Within DFT-r2SCAN, Ga4Se5S (space group P1) is found to have a total magnetic moment per atom of 0.00 μB per atom.

Within r²SCAN+rVV10, Cs2AgInCl6 double perovskite (space group Fm-3m) is found to have a cell volume per atom of 28.3 A^3/atom. Experiment gives Cs2AgInCl6 (Fm-3m) a volume of 28.68 Å³/atom (213 K, diffraction).